First-principles data

crystal, symmetry, case, theory, result, experiment
baddeleyite-type TiO2, P21/c, V on Ti's site, r²SCAN with HSE06 band edges, transition level ε(+/0) measured from the VBM 1.98 eV; transition level ε(+/0) measured down from the CBM 1.86 eV; transition level ε(0/-) measured from the VBM 2.57 eV; transition level ε(0/-) measured down from the CBM 1.27 eV, -
Ga2SiSe, I-42d, Si on Ga's site, HSE, transition level ε(+/0) measured from the VBM 1.62 eV; transition level ε(+/0) measured down from the CBM 0.13 eV; transition level ε(0/-) measured from the VBM 1.73 eV; transition level ε(0/-) measured down from the CBM 0.03 eV, -
YInO3, No. 62, -, GW (G0W0 from r²SCAN), calculated electronic band gap 4.74 eV, "YInO3 (P63cm): band gap 3.8 eV (powder, diffuse reflectance edge)"
BeTe, No. 136, uniaxial strain ε = +2% along [110], r²SCAN, mean strain normal to the load axis -0.591 %, -
La4Ni2C5, Pmm2, -, r²SCAN, volume 17.0 Å³/atom, -
YPd6Cu6, No. 71, -, r²SCAN, volume-normalised absorption cross-section of a small spherical particle in water over 400–700 nm 16 μm²/μm³; volume-normalised absorption cross-section of a small spherical particle in water over 700–1350 nm 5.5 μm²/μm³, -
V2IrC, No. 194, "neutral antisite vanadium on the Ir sublattice, 32 atoms/cell", HSE, N(E) within ~0.4 eV of EF 0.447 states/eV per atom, -
TiTa3Fe4, P4/mmm, -, r²SCAN + spin-orbit coupling, m_orb(Ti) for M ∥ c -0.009 Bohr magnetons, -